Computed values

Crystal	Symmetry	Case	Functional	Volume [Å³ per atom]	observed
HgP	C2/m	-	r²SCAN	24.9	-
ZrWIr₆	P4/mmm	-	PBEsol	14.8	-
Ga₄GeSb₂Te	I4̄	-	r²SCAN	27.6	-
K₃TlCl₄	I4/mmm	-	r2SCAN+rVV10	30.8	-
ScGa₂CrSe₆	P2₁/m	-	r2SCAN+rVV10	24.6	-
Al₂PAs	P3m1	-2.4% (0001) biaxial strain	PBEsol	20.9	-
Au₂SnSTe₂	P3m1	-	HISS	23.6	-
K₂Pd₃US₆	Fmmm	-	r²SCAN	24.3	volume 23.55 Å³/atom (89 K, diffraction)
CuAl₅	I4/mcm	-	PBEsol	16.1	-
Ca₂ZnNi₂	Immm	+0.8% (100) biaxial strain	PBEsol	18.6	-
Al₃B₂As₄Sb	Cm	-	PET-MAD-S 1.6 (machine-learned potential)	20.0	-
AlB2-type MnB₂	-	-	vdW-DF3-opt2	7.6	volume 7.93 Å³/atom (diffraction)
Zr₃AlO	Pm3̄m	-	r2SCAN+rVV10	17.4	-
Y₃GaS₂	Immm	-	HSE06	22.6	-
La₃CoSn	Pm3̄m	+0.8% (111) biaxial strain	r²SCAN	29.8	-
CaGe₂P₂	R3̄m	-1.6% (0001) biaxial strain	PBEsol	19.7	-
PdCu₅Sn₂	Pmm2	-	r²SCAN	14.4	-
Pt5Cd	Cmmm	-	SevenNet-l3i5 (machine-learned potential)	16.3	-
RuAs₃	P1̄	-	r²SCAN	18.3	-
C24H40O6	P-1	-	r2SCAN+rVV10	8.2	-
CuRhS2	R-3m	-	r²SCAN	18.1	-
K₂DyTmS₄	P2/m	-	r2SCAN+rVV10	25.0	-
Sn₇MoO₁₆	C2	-	r2SCANh	11.7	-
ZrTiRh₂Bi₂	Pm	-	r²SCAN	21.1	-
UAs	Fm3̄m	-	r²SCAN	26.3	volume 23.96 Å³/atom (diffraction)
VRuCoSi₃	R3m	-	SevenNet-l3i5 (machine-learned potential)	14.0	-
Zr₂MnIn	P4/mmm	external pressure of 7.5 GPa	PET-OMat-S (machine-learned potential)	18.4	-
SrLi₆Zn₄	P6̄m2	-	r2SCAN+rVV10+SOC	19.2	-
Sc₆PdGa₃	P2₁/m	-	r²SCAN	19.6	-
RuCo₂Ni₂	C2/m	-	PET-OMat-S (machine-learned potential)	11.5	-
La₃AuZn₂	P4/mmm	-	HSE06	27.1	-
TaNiGa	P6̄2m	-	PBEsol	13.9	-